{"formula": "zinc aluminate spinel", "case": "+0.8% uniaxial strain along [001]", "xc": "DFT-PBEsol", "computed E_gap [eV]": 4.0}
{"formula": "NaTlI", "sg": "P4/nmm", "xc": "r²SCAN+rVV10", "net spin moment [μB/atom]": 0.0}
{"formula": "BH₃ (borane)", "sg": "No. 221", "xc": "DFT (LDA)", "density of states N(E) averaged over approximately EF ± 0.4 eV [states/eV per atom]": 0.087}
{"formula": "Cs₃Ag₃P₂", "sg": "No. 166", "xc": "r²SCAN+rVV10", "net spin moment [μB/atom]": 0.0}
{"formula": "ZnTe, doped with 10^20.4 cm⁻³ Li and 10^20.2 cm⁻³ Al, grown at 1000 °C with anion share 0.95", "xc": "HSE (33% exact exchange) with Kumagai-Oba correction", "acceptor ionisation energy [eV]": 0.0447}
{"formula": "YZnPb", "sg": "No. 216", "xc": "PET-OMAD-S (machine-learned potential)", "polycrystalline longitudinal sound velocity [km s⁻¹]": 2.953, "transverse acoustic velocity vT in polycrystalline form [km s⁻¹]": 1.225, "ΘD (elastic) [K]": 141.8}
{"formula": "SiGe3", "sg": "P3m1", "xc": "DFT-PBEsol", "formation energy per atom [eV atom⁻¹]": 0.0}
{"formula": "Li2PtH4", "sg": "I4/mmm", "xc": "r²SCAN+rVV10", "density [g/cm³]": 5.46, "cohesive energy [eV atom⁻¹]": 3.14}
{"formula": "perovskite KMgF3", "sg": "Pm-3m", "case": "+2.4% biaxial strain in the (001) plane", "xc": "DFT-PBEsol", "lowest optical phonon frequency at Γ (imaginary shown as negative) [cm⁻¹]": 125.7, "mean phonon thermal conductivity κph at a temperature of 300 K [W m⁻¹ K⁻¹]": 4.810, "lattice thermal conductivity perpendicular to the c axis at 300 K [W m⁻¹ K⁻¹]": 4.304, "c-axis phonon thermal conductivity κph at T = 300 K [W m⁻¹ K⁻¹]": 5.824, "average lattice thermal conductivity of the isotopically pure crystal at 300 K [W m⁻¹ K⁻¹]": 4.860, "experiment": "unstrained KMgF3 (Pm-3m): thermal conductivity = 10 W/(m K) (295 K)"}
{"formula": "BaHo₂NiO₅", "sg": "No. 71", "xc": "DFT-r2SCAN", "density [g/cm³]": 8.32, "signed distance to the hull of all other phases (positive above) [meV per atom]": 9}
{"formula": "zinc blende boron arsenide", "case": "+4.5% uniaxial strain along [111], other dimensions held", "xc": "SCAN", "electron effective mass m* [m0]": 0.32}
{"formula": "VCoGe", "sg": "No. 62", "xc": "DFT-r2SCAN", "density [g/cm³]": 7.81, "cohesive energy [eV atom⁻¹]": 4.70}
{"formula": "white tin (tin)", "case": "-1.6% biaxial strain in the (001) plane", "xc": "GFN1-xTB (tight binding)", "volume [Å^3/atom]": 22, "experiment": "unstrained Sn (I41/amd): volume = 27.06 Å³/atom (298 K, diffraction)"}
{"formula": "YAuTi₂O₆", "sg": "No. 31", "xc": "SevenNet-0 (machine-learned potential)", "lowest optical phonon frequency at Γ (imaginary shown as negative) [cm⁻¹]": -125.8}
{"formula": "CaZrF₆ (calcium hexafluorozirconate)", "sg": "No. 67", "xc": "DFT-HSE06", "computed smallest direct gap [eV]": 8.63}
{"formula": "B2 ScRu", "sg": "Pm-3m", "xc": "DFT-PBEsol", "volume [Å^3/atom]": 16, "experiment": "volume = 16.43 Å³/atom (diffraction)"}
{"formula": "RaAl₂Te₄", "sg": "No. 66", "xc": "r²SCAN+rVV10", "formation energy per atom [eV atom⁻¹]": -1.0}
{"formula": "Mn₃Cr₃O₈", "sg": "No. 12", "xc": "r²SCAN+U", "density [g/cm³]": 4.90, "signed distance to the hull of all other phases (positive above) [meV per atom]": 10}
{"formula": "Hg₄S₃Se", "sg": "No. 156", "case": "on the lattice of Cd4S3Se", "xc": "DFT-PBEsol", "VRH shear modulus G [GPa]": 13.62, "VRH Young's modulus [GPa]": 38.19, "stiffness matrix element C11 [GPa]": 84.57, "stiffness matrix element C12 [GPa]": 59.23, "stiffness matrix element C13 [GPa]": 50.45, "stiffness matrix element C33 [GPa]": 95.90}
{"formula": "Li4CdP2", "sg": "P3m1", "xc": "r²SCAN+rVV10", "formation energy per atom [eV atom⁻¹]": -0.6}
{"formula": "Ba₂SrWO₆", "sg": "No. 148", "xc": "DD-r²SCANH with spin-orbit coupling", "difference between the lowest direct and fundamental band gaps (E_dir − Eg) in DD-r2SCANH [eV]": 0.00}
{"formula": "Hf₂Ta₃C₃N₂", "sg": "No. 139", "xc": "DFT-r2SCAN", "bulk modulus [GPa]": 303}
{"formula": "Cs₆Sb₂Se₇", "sg": "No. 146", "xc": "r²SCAN+rVV10", "computed E_gap [eV]": 1.6}
{"formula": "BaBi₃", "sg": "No. 221", "xc": "DFT (LDA)", "volume [Å^3/atom]": 32}
{"formula": "cubic Rb₃Bi", "sg": "No. 225", "xc": "r²SCAN+rVV10", "density [g/cm³]": 4.40, "cohesive energy [eV atom⁻¹]": 1.74, "experiment": "density = 4.27 g/cm³ (cubic, X-ray density)"}
{"formula": "Os₂Rh", "sg": "No. 63", "xc": "DFT (LDA)", "inverse absorption coefficient α⁻¹ at 30.4 nm from time-dependent density functional theory [nm]": 17.6, "inverse absorption coefficient α⁻¹ at 58.4 nm from time-dependent density functional theory [nm]": 3.6, "TD-DFT reflectivity R at λ = 30.4 nm [%]": 1.63, "TD-DFT reflectivity R at λ = 58.4 nm [%]": 36.2}
{"formula": "Cs5Pb3F15", "sg": "R3m", "xc": "r²SCAN+rVV10", "density [g/cm³]": 5.70, "signed distance to the hull of all other phases (positive above) [meV per atom]": 23, "cohesive energy [eV atom⁻¹]": 3.84}
{"formula": "HgCd(CN)₄", "sg": "No. 215", "xc": "DFT-HSE06", "computed smallest direct gap [eV]": 7.56}
{"formula": "MgZn₃O₄", "sg": "No. 25", "case": "-1.5% biaxial strain in the (001) plane", "xc": "MACE-MPA-0+D3(BJ) (machine-learned potential)", "E(ε) − E(0) [meV per atom]": 1.727, "mean in-plane stress (negative in compression) [GPa]": -1.561}
{"formula": "NiAgCu₂", "sg": "No. 139", "xc": "EAM (force field)", "volume [Å^3/atom]": 13}
{"formula": "MgGeN2", "sg": "R-3m", "xc": "DFT-r2SCAN", "electron effective mass m* [m0]": 0.41}
{"formula": "HfSnO₄", "sg": "No. 109", "xc": "PW91", "electron effective mass m* [m0]": 0.32}